Simulation summary

Task: estimate the PBEsol result for a neutral vacancy on the O sublattice (V_O) (site 5 of 6) in gallium aluminum oxide GaAlO3 (P1) (calculated in a cell of 30 atoms).
Answer: average outward displacement of the defect's nearest neighbors -0.058 Å and maximum host-atom displacement Δr_max 0.423 Å

Task: estimate the r2SCAN+rVV10 result for Cs2PoBr6 (Fm-3m).
Answer: theoretical smallest direct gap 3.01 eV

Q: What does PBEsol give for rock-salt RbI (Fm-3m)?
A: The Hill shear modulus is 5.26 GPa, the polycrystalline Young's modulus (Hill) is 13.60 GPa, the c11 is 27.26 GPa, the c12 is 2.89 GPa, the c44 is 2.75 GPa and the largest normal-mode wavenumber at the simulation cell's Brillouin-zone center is 77.21 1/cm.
In experiments on RbI (Fm-3m), the shear modulus is 5.03 GPa, the Young's modulus is 13 GPa (polycrystal, 298 K), the C11 is 25.8 GPa (295 K), the C12 is 3.776 GPa (NaCl type, single crystal, 298 K, adiabatic) and the C44 is 2.92 GPa.

Task: estimate the PBE result for α-tungsten carbide.
Answer: lowest zone-centre optic mode frequency (negative when imaginary) 564.6 1/cm

Task: estimate the PET-MAD-S 1.6 (machine-learned potential) result for alpha-calcium fluoride (uniaxially strained by +1.5% along [001]).
Answer: cell volume per atom 13.6 Å³ per atom
Experiment gives unstrained CaF2 (Fm-3m) a volume of 13.59 Å³/atom (298 K, diffraction).

Q: What does r2SCAN+U give for La6Co5TeO18 (P21/c)?
A: The ΔHf is -2.60 eV atom⁻¹.

Task: estimate the PET-OMat-S (machine-learned potential) result for zinc silicon nitride (P3m1).
Answer: ΔHf -0.53 eV atom⁻¹

Q: What does r2SCAN give for B2HgSe4 (I-4)?
A: The calculated density is 6.25 g/cm³, the formation energy ΔEcp relative to the most competing phases is 63 meV per atom and the cohesive energy Ec is 3.44 eV atom⁻¹.

Q: What does r2SCAN give for the yttrium zirconium oxide Y4Zr3O12 (P-1)?
A: The ΔHf is -3.84 eV atom⁻¹.

Task: estimate the PBEsol, quasi-harmonic to first order result for B6Li4O12Ti11 (P321).
Answer: mean linear thermal expansivity at 300 K calculated with the PBEsol functional 8.9 ppm/°C, average αL (PBEsol, 300–1000 K) 11.2 ppm/°C, average Grüneisen parameter at 300 K (PBEsol) 1.59 and (∂P/∂T)_V at 300 K from PBEsol 5.33 MPa/K

Q: What does MACE-MPA-0 (machine-learned potential) give for zirconium silicon sulfide (P4/nmm)?
A: The ΔHf is -1.22 eV atom⁻¹.

Task: estimate the r2SCAN+D4 with independent particles and HSE06's gap, where absorption reaches 1 per μm result for AcTeBr (Pnma) (gap: HSE06, wavelength: 589, thickness: 500).
Answer: optical absorption edge taken at α = 1 μm⁻¹ 2.56 eV

Q: What does PET-MAD-S 1.6 (machine-learned potential) give for the lithium gallium germanide LiGa2Ge (Fm-3m)?
A: The cell volume per atom is 17.6 Å³ per atom.

Task: estimate the r2SCAN+D4 result for Br2NbS (C2).
Answer: calculated density 4.40 g/cm³ and formation energy ΔEcp relative to the most competing phases 145 meV per atom

Task: estimate the mBJ result for the sodium mercury selenide Na2HgSe2 (I4/mmm) (remark: doubtful).
Answer: directionally averaged hole effective mass (harmonic mean) 1.203 m₀

Q: What does r2SCAN give for GeO4Zr (P-4m2)?
A: The lowest zone-centre optic mode frequency (negative when imaginary) is -58.61 1/cm.

Q: What does vdW-DF-cx give for hcp hafnium?
A: The cell volume per atom is 21.8 Å³ per atom.
Experiment gives Hf (P63/mmc) a volume of 22.35 Å³/atom (diffraction).

Q: What does PBEsol+D3(BJ) give for cubic potassium bismuthide (remark: doubtful: the gap is so narrow that the bands may be inverted)?
A: The directionally averaged hole effective mass (harmonic mean) is 0.140 m₀.

Task: estimate the r2SCAN result for intermetallic CePt4Cd (F-43m).
Answer: cell volume per atom 18.3 Å³ per atom

Q: What does PBE give for the potassium titanium fluoride KTiF5 (C222_1)?
A: The ΔHf is -3.32 eV atom⁻¹.

Q: What does r2SCAN+U give for caesium manganate (Cmc2_1) (remark: the magnetic order is undecided)?
A: The magnetic moment per atom is 0.14 μB per atom.

Task: estimate the MACE-MPA-0 (machine-learned potential) result for Ni3Cu3Sn2 (P-6m2).
Answer: cell volume per atom 13.6 Å³ per atom

Q: What does r2SCAN give for MnFeIn2O6 (Pc)?
A: The calculated density is 6.41 g/cm³, the formation energy ΔEcp relative to the most competing phases is 59 meV per atom and the cohesive energy Ec is 4.78 eV atom⁻¹.

Task: estimate the PET-OMAD-S (machine-learned potential) result for the strontium ruthenium phosphide SrRu2P2 (I4/mmm).
Answer: B0 88 GPa

Task: estimate the r2SCAN result for intermetallic YbPtGa (Pnma).
Answer: theoretical bandgap 0.00 eV

Q: What does r2SCAN give for the calcium cadmium phosphide CaCd2P2 (P-3m1)?
A: The cell volume per atom is 22.4 Å³ per atom.
In experiments on it, the volume is 22.28 Å³/atom (diffraction).

Q: What does PBEsol give for NiAs-type IrSn (P6_3/mmc) (biaxially strained by +0.8% in the (0001) plane)?
A: The resistivity ρ at 300 K is 9.6 micro-ohm cm.

Task: estimate the PET-MAD-S 1.6 (machine-learned potential) result for fcc iridium (uniaxially strained by +1.2% along [001]).
Answer: cell volume per atom 14.4 Å³ per atom
Experimentally, unstrained Ir (Fm-3m) has a volume of 14.15 Å³/atom (diffraction).

Q: What does r2SCAN+rVV10 give for Ba2ZnH2 (I4/mmm)?
A: The magnetic moment per atom is 0.00 μB per atom.

Task: estimate the r2SCAN result for rocksalt table salt (Fm-3m).
Answer: directionally averaged hole effective mass (harmonic mean) 1.329 m₀

Q: What does r2SCAN give for Ag2Hg9Sb4I8 (P-4)?
A: The cell volume per atom is 39.1 Å³ per atom.

Task: estimate the r2SCAN result for intermetallic MgNi6 (R-3).
Answer: cell volume per atom 11.3 Å³ per atom